Simulation summary

formula	symmetry	theory	volume [Å³ per atom]	expt.
alpha-germanium monotelluride	R3m	r²SCAN	27.6	GeTe (Fm-3m): volume 26.81 Å³/atom (diffraction)